First-principles data

With PET-OMAD-S (machine-learned potential), we obtain for rhombohedral Sc2TiB6 (scandium titanium boride) (space group R-3m) a volume of 9.3 Å³ per atom.

When SiO2 (Cc) is measured, the volume is 14.74 Å³/atom (diffraction). Calculations on monoclinic SiO2 (space group Cc) with MACE-MPA-0 (machine-learned potential) yield a volume of 15.8 Å³ per atom.

With PBE, we obtain for FeSeS (space group P2/m) (1 + 1 superlattice) a volume of 15.3 Å³ per atom.

Calculations on ZrSiC2 (space group P3m1) with r2SCAN yield a volume of 13.4 Å³ per atom.

Calculations on GaBP2 (space group P-4m2) with PET-MAD-S 1.6 (machine-learned potential) yield a volume of 15.6 Å³ per atom.

With r2SCAN, we obtain for RaPd3Ga2 (space group P6/mmm) a volume of 19.8 Å³ per atom.

With r²SCAN+rVV10, we obtain for orthorhombic Cs2Cd3Se4 (cesium cadmium selenide) (space group Ibam) a volume of 31.9 Å³ per atom.

With r2SCAN, we obtain for SrZn2F2 (space group P-3m1) a volume of 18.4 Å³ per atom.